CoAuF6 [P-1] | HSE06 | calculated energy band gap 3.34 eV
Cd2ZnS2Te [P3m1], -1.5% uniaxial strain along [1-100] | r2SCAN | calculated energy band gap 0.00 eV
CaTi2Ir2 [I4/mmm], at 7.5 GPa | PBEsol | calculated energy band gap 0.00 eV
Sr2NiRuIn4 [Amm2] | r2SCAN | calculated energy band gap 0.00 eV
CrHfN2 [I41/amd] | HSE06 | calculated energy band gap 0.00 eV
In3Bi3S8 [R-3m] | PBEsol | calculated energy band gap 0.00 eV
BeSnN2 [P3m1] | HSE06 | calculated energy band gap 3.66 eV
Al2SiS [I-42d], +2% strain applied along the [100] axis | HSE06 | calculated energy band gap 1.78 eV
Ba3In2O6 [I4/mmm], +1% isotropic strain within the (110) plane | HSE06 | calculated energy band gap 2.07 eV [measured: unstrained Ba3In2O6 (tetragonal, I4/mmm): band gap 2.8 eV (powder)]
Cu2HgSnTe0.4S3.6 [I-42m], chemically disordered alloy | HSE06 | calculated energy band gap 0.66 eV
Ca3Ir2Ge3 [Cmcm] | HSE06 | calculated energy band gap 0.00 eV
ThFe5 [P6/mmm] | r2SCAN | calculated energy band gap 0.00 eV
Zr2MoAu [P4/mmm] | M06-SX | calculated energy band gap 0.00 eV
Ca2YTaO6 [P21/c] | HSE06 | calculated energy band gap 5.70 eV
NaCu2AmF8 [I422] | r2SCAN+U | calculated energy band gap 0.72 eV
EuTl3 [Pm-3m] | r2SCAN | calculated energy band gap 0.00 eV